Crystal & Space group & Case & Functional & Average volume per atom [Å^3/atom] & measured \\
\hline
monoclinic Tl2TbYS4 & No. 10 & - & r2SCAN+rVV10 & 26 & - \\
Y0.733Sr0.267Si & No. 63 & random-alloy phase & DFT (r2SCAN) & 23 & - \\
tetragonal HfPd2Zn & No. 139 & - & DFT (r2SCAN) & 16 & - \\
FrKAgAuTe2 & P3m1 & 1 + 1 superlattice & MS-B86bl & 36 & - \\
tetragonal Y2CuAu3Si4 & No. 115 & - & DFT (r2SCAN) & 18 & - \\
V12NiGa3 & Pmmm & - & DFT (r2SCAN) & 13 & - \\
PaCuP2 & I4/mmm & - & DFT (r2SCAN) & 17 & - \\
monoclinic C34H28N4 & No. 12 & pressure: 6 GPa & DFT (LDA) & 7 & C34H28N4 (C2/m) at ambient pressure: volume 10.25 Å³/atom (296 K, diffraction) \\
rhombohedral ScHf4C5 & No. 166 & - & DFT (r2SCAN) & 13 & - \\
ScNiAl2 & Cmcm & - & DFT (r2SCAN) & 16 & - \\
orthorhombic ZrPd3Ge2 & No. 26 & - & DFT (r2SCAN) & 16 & - \\
KCo2SbCl8 & R-3 & - & r2SCAN+U+rVV10 & 26 & - \\
tetragonal NaIn3Sb2Te2 & No. 115 & - & PET-MAD-S 1.6 (machine-learned potential) & 37 & - \\
HfNi2Si2 & I4/mmm & -1% uniaxial strain along [110] & SG4 & 13 & - \\
orthorhombic YZnInSe3 & No. 62 & - & r2SCAN+rVV10 & 26 & - \\
monoclinic sodium bismuth sulfide & No. 6 & - & PET-OMAD-S (machine-learned potential) & 23 & - \\
orthorhombic Ca3Ga4Al4 & No. 71 & - & DFT (r2SCAN) & 21 & - \\
tetragonal CaYMgZn & No. 99 & - & DFT (r2SCAN) & 26 & - \\
hexagonal TiCu2Al & No. 194 & biaxial ε_∥ = -0.75%, (0001) plane & DFT (PBEsol) & 14 & unstrained TiCu2Al (Fm-3m): volume 13.66 Å³/atom (diffraction) \\
tetragonal Sr2BaPBi & No. 123 & - & PET-MAD-S 1.6 (machine-learned potential) & 41 & - \\
orthorhombic Co7Pt & No. 42 & - & DFT (r2SCAN) & 11 & - \\
tetragonal VNi3Se4 & No. 111 & biaxial ε_∥ = -1%, (001) plane & DFT (r2SCAN) & 19 & - \\
triclinic BaGeSe2 & No. 1 & - & r2SCAN+rVV10 & 29 & - \\
orthorhombic LaSc3 & No. 65 & - & hybrid DFT (HSE06) & 28 & - \\